Tl6SI4 in P4/mnc
functional: vdW-DF2
volume: 43.5 A^3/atom
experiment: volume = 36.69 Å³/atom (293 K, diffraction)

In2Se3 in Cm
functional: r²SCAN+rVV10
volume: 26.0 A^3/atom
experiment: In2Se3 (R-3m): volume = 27.85 Å³/atom (diffraction)

BaCaGeS4 in P21/m, -1% uniaxial strain along [100]
functional: PET-OMat-S (machine-learned potential)
volume: 26.2 A^3/atom

RuBi2O7 in P1
functional: r²SCAN+rVV10
volume: 13.5 A^3/atom

Al4IrY2Ge2 in I4/mmm
functional: r2SCAN
volume: 19.2 A^3/atom

half-Heusler BiPdSc in F-43m
functional: r2SCAN
volume: 22.6 A^3/atom

Ga2BaSiS6 in P1
functional: r²SCAN+rVV10
volume: 22.7 A^3/atom

TiTe2Se in P21/m
functional: rVV10
volume: 25.9 A^3/atom

CoAgRb2O4 in Amm2
functional: r²SCAN+U
volume: 20.4 A^3/atom

TcMnF6 in P2/c
functional: r2SCAN
volume: 13.6 A^3/atom

KAu11Ga20 in P-3m1
functional: r²SCAN+rVV10
volume: 19.6 A^3/atom

AlAg2SrSe4 in I222
functional: r2SCAN
volume: 24.7 A^3/atom

In6AlSb7 in R3m
functional: PBEsol
volume: 33.9 A^3/atom

AlMg3Pd4 in P4/mmm, ordered P4/mmm structure with 33% unlike-atom pairs
functional: r2SCAN
volume: 15.3 A^3/atom

C6H10Br2Cl2CuN8 in P21/c
functional: r²SCAN+rVV10
volume: 11.5 A^3/atom
experiment: volume = 11.96 Å³/atom (293 K, diffraction)

NbPdB in Cmcm
functional: r2SCAN
volume: 12.5 A^3/atom